Simulation summary

hexagonal Sr3(BO3)P (space group P63/mmc, No. 194), (10-11) facet, half a plane of P termination above Sr, from the bulk band edges | r2SCAN meta-GGA | VBM depth below vacuum 2.96 eV
monoclinic RbAgYF5 (space group C2/c, No. 15) | r2SCAN meta-GGA | average volume per atom 18.8 Å3/atom
orthorhombic CdSiN2 (space group Pna21, No. 33), for T = 300 K | r2SCAN meta-GGA | wavenumber below which modes carry 50% of the heat in a polycrystal with 100 nm grains 82 cm^-1 | wavenumber below which modes carry 90% of the heat in a polycrystal with 100 nm grains 372 cm^-1
orthorhombic Fe5N (space group Pbam, No. 55) | r2SCAN meta-GGA | calculated electronic band gap 0.00 eV
Ni2TaAl (space group Fm-3m) | r2SCAN meta-GGA | average volume per atom 13.1 Å3/atom
orthorhombic La11Fe4Ga9 (space group Cmmm, No. 65) | r2SCAN meta-GGA | number of 4s electrons per gallium atom in filled states 1.2 | occupied Ga 4s band center relative to the Fermi level -6.02 eV | number of 4p electrons per gallium atom in filled states 2.1 | occupied Ga 4p band center relative to the Fermi level -1.64 eV
LaLu0.875Sc0.125O3 (space group Pnma, No. 62), chemically disordered alloy | r2SCAN meta-GGA | mean Lu–O NN distance 2.21 Å | mean Sc–O NN distance 2.14 Å
winstanleyite (titanium tellurite) | HSE06 hybrid DFT | E_form -1.52 eV per atom
YbNi4As2 (space group P42/mnm), (001) surface, 5.5 Å film | r2SCAN meta-GGA | mean NN distance 2.384 Å | film thickness t from the outermost nuclear positions 4.043 Å | minimum nearest-neighbour distance 2.274 Å
trigonal ZnBi2S4 (space group P-3m1, No. 164) | MGGAC | calculated electronic band gap 0.47 eV
orthorhombic gadolinium orthoferrite (GdFeO3) (space group Pnma, No. 62) | revPBE | compression modulus 155 GPa [measured: bulk modulus = 182 GPa (GdFeO3-type perovskite, isothermal, from high-pressure compression)]
B6O (space group R-3m) | r2SCAN+rVV10 | average volume per atom 7.3 Å3/atom [measured: volume = 7.37 Å³/atom (diffraction)]
cubic Au7Al (space group Fm-3m, No. 225) | PBEsol+D3(BJ)-ATM | density of electronic states g(E) within roughly 0.2 eV on either side of the Fermi level 0.302 states/eV per atom
tetragonal Mn3Ga (space group I4/mmm, No. 139) | r2SCAN meta-GGA | shear modulus 50 GPa
C10H12N2O5 (space group P21) | r2SCAN+rVV10 | average volume per atom 8.5 Å3/atom
triclinic RbNaCuBr4 (space group P-1, No. 2) | r2SCAN+U+rVV10 | electric field gradient V_zz at Rb 1.68 ×10²¹ V/m² | (V_xx − V_yy)/V_zz at the Rb site 0.54 | magnitude of the Rb quadrupole coupling constant 5.41 MHz | Rb NQR frequency ν_NQR (highest line) 2.84 MHz | electric field gradient V_zz at Na -0.39 ×10²¹ V/m² | (V_xx − V_yy)/V_zz at the Na site 0.84